Calculated properties

ilmenite-type MgSiO<sub>3</sub> (biaxially strained by -1.5% in the (11-20) plane) was studied in rigid-ion Morse (force field), where its volume equals 9.1 Å³/atom. In experiments on unstrained MgSiO3 (R-3), the volume is 8.75 Å³/atom (diffraction).